Calculated properties

orthorhombic Ba₂Cu₃O₅ [#65], at a temperature of 300 K / r²SCAN / lattice thermal conductivity 5.0 W/(m K) / isotopically pure lattice thermal conductivity 5.0 W/(m K) / lattice thermal conductivity in 100 nm grains 3.5 W/(m K) / lattice thermal diffusivity 2.1 mm²/s / isochoric heat capacity 2.38 MJ/(m³ K) / heat capacity weighted anharmonic linewidth percent of frequency 2.8
monoclinic aluminum niobate, at a temperature of 300 K / r²SCAN / lattice thermal conductivity (a) 10 W/(m K) / lattice thermal conductivity (b) 15 W/(m K) / lattice thermal conductivity (c) 11 W/(m K) [lab value: thermal conductivity 2 W/(m K) (polycrystal, 90.6% dense, 298 K, laser flash with DSC heat capacity)]
Ba2CuWO6 [I4/mmm], at 300 K / r²SCAN / lattice thermal conductivity (a) 6.0 W/(m K) / lattice thermal conductivity (b) 6.0 W/(m K) / lattice thermal conductivity (c) 3.3 W/(m K)
SrCaPb [Pnma], at 600 K / r²SCAN / lattice thermal conductivity 0.69 W/(m K) / isotopically pure lattice thermal conductivity 0.69 W/(m K) / lattice thermal conductivity in 100 nm grains 0.58 W/(m K) / lattice thermal diffusivity 0.60 mm²/s / isochoric heat capacity 1.15 MJ/(m³ K) / heat capacity weighted anharmonic linewidth percent of frequency 3.6